Calculated properties

Q: What does r²SCAN give for orthorhombic Ti2NbVN4 in Cmmm?
A: The cell volume per atom is 9.6 Å^3/atom.

Task: estimate the GFN1-xTB (tight binding) result for 3C-SiC in F-43m (-1% uniaxial strain along [110]).
Answer: cell volume per atom 11.2 Å^3/atom
When unstrained SiC (F-43m) is measured, the volume is 10.35 Å³/atom (diffraction).

Task: estimate the GGA-PBEsol result for tetragonal LaRu2Si2 in I4/mmm.
Answer: cell volume per atom 17.4 Å^3/atom

Task: estimate the r2SCAN+U result for orthorhombic Sr2Ni2O5 in Amm2.
Answer: cell volume per atom 13.1 Å^3/atom